Computed values

| Compound | Space group | Case | Theory | Remark | me* [m_0] | experiment |
|---|---|---|---|---|---|---|
| CaZrO3 | R-3c | - | DFT-r2SCAN | - | 0.87 | - |
| Fr2PtF6 | P-3m1 | - | DFT-r2SCAN | - | 6.80 | - |
| Ba3CdSb2O9 | P-3m1 | - | DFT-r2SCAN | - | 0.22 | - |
| CsGaHfCl6 | P-31c | - | r2SCAN+rVV10 | - | 15.00 | - |
| SrGaAlTe2S2 | Pnc2 | - | mBEEF | - | 0.42 | - |
| FrRb3I4 | Cmmm | - | r2SCAN+D3(BJ)-ATM | - | 0.34 | - |
| Ga6P5As | P31m | - | HISS | - | 0.19 | - |
| AcTeCl | Pnma | - | r2SCAN+rVV10 | - | 0.44 | - |
| ordered TlI0.8Br0.2 | Immm | - | r2SCAN+rVV10 | - | 0.37 | - |
| MgPtO3 | Cmcm | - | DFT (LDA) | - | 1.16 | - |
| C10H10Br2Cl6N2Sn | P2_1/c | - | r2SCAN+rVV10 | - | 2.20 | - |
| Rb3AgGe4 | Pmmn | - | DFT-r2SCAN | - | 0.58 | - |
| CsBe4As3 | P4/mmm | - | PBEsol+D3 | - | 0.34 | - |
| ZnAlON | Pca2_1 | - | DFT-r2SCAN | - | 0.32 | - |
| MgCdTeSe | Cc | - | r2SCAN+D3(BJ)+SOC | - | 0.16 | - |
| La2OSe2 | Pnma | - | r2SCAN+rVV10 | - | 0.65 | - |
| Ca5PbSe6 | C2/m | - | r2SCAN+rVV10 | - | 0.44 | - |
| YCr4Cm3O12 | Pm | - | r2SCAN+U | - | 1.30 | - |
| K3Na3ScBr8 | R-3m | - | r2SCAN+rVV10 | - | 9.50 | - |
| C6H2F4 | P21/c | - | r2SCAN+rVV10 | - | 3.10 | - |
| CsLuO2 | P6_3/mmc | - | DFT-PBEsol | - | 0.43 | - |
| pyrite platinum dinitride | - | -1.5% biaxial strain in the (111) plane | DFT-r2SCAN | - | 0.46 | - |
| Pb2ZnSeTe2 | I-4m2 | - | DFT (LDA) | doubtful: the gap is so narrow that the bands may be inverted | 0.49 | - |
| Cs4Ac3BiS8 | R-3m | - | r2SCAN+rVV10 | - | 0.61 | - |
| Bi2PoO4Se | P4/mmm | - | DFT-r2SCAN | - | 0.22 | - |
| bismuth oxyselenide | I4/mmm | +0.75% uniaxial strain along [100] | LAK | doubtful: the result may have an error that comes from the set-up or the analysis | 0.19 | unstrained Bi2O2Se (I4/mmm): electron mass = 0.37 m_e (along c) |
| Pr3EuAl4O12 | C2 | - | DFT-r2SCAN | - | 11.00 | - |
| ZrSnTe4 | Cmc2_1 | - | r2SCAN+rVV10 | - | 0.45 | - |
| chalcopyrite CdSnP2 | I-42d | +1% biaxial strain in the (100) plane | DFT-HSE06 | - | 0.08 | unstrained CdSnP2 (chalcopyrite, I-42d): electron mass = 0.036 m_e (300 K) |
| vaterite calcium carbonate | C2/c | - | DFT-r2SCAN | - | 2.30 | - |
| Ta6O13(TeO3)2 | P6_3/m | - | r2SCAN+rVV10 | - | 2.20 | - |
| C11H17NO2 | P2_1 | - | r2SCAN+rVV10 | - | 2.10 | - |